rev-vdW-DF2 predicts that InP (-3% uniaxial strain parallel to [001]) has a volume of 26.2 Å^3/atom. Experiment gives unstrained InP (F-43m) a volume of 25.27 Å³/atom (diffraction).
PBE predicts that AsMo2N in P-6m2 has a density of states within about 0.2 eV of the Fermi energy of 0.554 states/eV per atom and a mean Fermi velocity ⟨vF⟩ of 4.513 10⁵ m/s.
PBEsol predicts that AgBiMg in F-43m has a density of states within about 0.2 eV of the Fermi energy of 0.214 states/eV per atom, a mean Fermi velocity ⟨vF⟩ of 8.387 10⁵ m/s, a G_VRH of 18.06 GPa, a Young's modulus E in the Hill approximation of 49.20 GPa, a C11 of 74.64 GPa and a C12 of 51.97 GPa.
PBEsol predicts that scheelite CaO4W has a bulk modulus K of 82 GPa. Measurements on CaO4W (I41/a) find a bulk modulus of 77.28 GPa (tetragonal, 295 K, Hill average of measured adiabatic single-crystal elastic constants).
r2SCAN+rVV10 gives I3NbSe in C2/c a volume of 33.8 Å^3/atom.
HSE06 gives half-Heusler CoSbTi (+2.4% equibiaxial strain in (001), other strain components zero) a theoretical E_gap of 1.33 eV.
PBE+D3(BJ) gives a 2D form of NbS2Se2Sn in Pm (1 layer thick) a cleavage energy Ecl of 0.39 J/m².
LDA predicts that gamma-TiAl in P4/mmm (1 + 1 superlattice) has a ρλ along the c-axis of 10.13 10⁻¹⁶ Ω m².
r²SCAN gives Br3RaRb in Pnma a mass density of 4.52 g/cm³, a formation energy with respect to competing phases of 23 meV per atom and an E_coh of 3.52 eV/atom.
PBEsol gives cubic BaCl2 a mass density of 3.637 g/cm³, a mean nearest-neighbour (NN) spacing of 3.137 Å, a cell parameter a of 7.245 Å and an average Ba-site bond length (8 nearest neighbors) of 3.137 Å. When it is measured, a = 7.34 Å (fluorite). When BaCl2 (orthorhombic, Pnma) is measured, the density is 3.86 g/cm³ (298 K).
rev-vdW-DF2 gives a sheet of AlCl3 in C2/m (1 layer) a cleavage energy Ecl of 0.21 J/m².
SevenNet-l3i5 (machine-learned potential) predicts that Al2C2Ta3Ti in P3m1 has a minimum optical phonon frequency ω_min at the Γ point (imaginary modes negative) of 50.17 cm^-1.
r²SCAN gives K4CdAs2 in R-3m a ΔEf of -0.55 eV/atom.
r²SCAN predicts that InO5Ra2Sc in Ima2 has a magnetic moment of 0.00 μB per atom.
LDA gives AuLuSn in F-43m (remark: doubtful: so small a gap may close between the k-points) a theoretical E_gap of 0.03 eV.
r2SCAN+rVV10, from the optical spectrum predicts that Pt2In3Ga in P42/mcm has a free-carrier plasma energy of 7.36 eV.